Formula & Space group & measured & Theory & non-SOC r2SCAN band gap [eV] \\
\hline
Tl3Sc(PO4)2 & P-3m1 & - & r2SCAN & 3.89 \\
SrMg(SO$_4$)$_2$ & R$\bar{3}$ & - & r2SCAN & 7.07 \\
Cs$_2$CaSnCl$_6$ & Fm$\bar{3}$m & - & r2SCAN & 3.92 \\
ScTaRh$_2$Bi$_2$ & Pmn2$_1$ & - & r2SCAN & 0.84 \\
CsK2TlI4 & P2/m & - & r2SCAN & 3.85 \\
RbAg$_2$AsSe$_4$ & I222 & - & r2SCAN & 0.16 \\
HgGa$_2$Te$_2$S$_2$ & C2 & - & r2SCAN & 1.11 \\
NbOI$_2$ & C2 & NbOI2 (C2): optical gap = 1.74 eV (nanostructure, 100 nm, optical absorption) & r2SCAN & 1.06 \\
LiTlHfF$_6$ & P$\bar{3}$1c & - & r2SCAN & 5.94 \\
RaWO$_4$ & I4$_1$/a & - & r2SCAN & 5.35 \\
Ba3OSeS & P21/m & - & r2SCAN & 2.11 \\
Mo$_3$Te$_4$Se$_2$ & P$\bar{6}$m2 & - & r2SCAN & 0.40 \\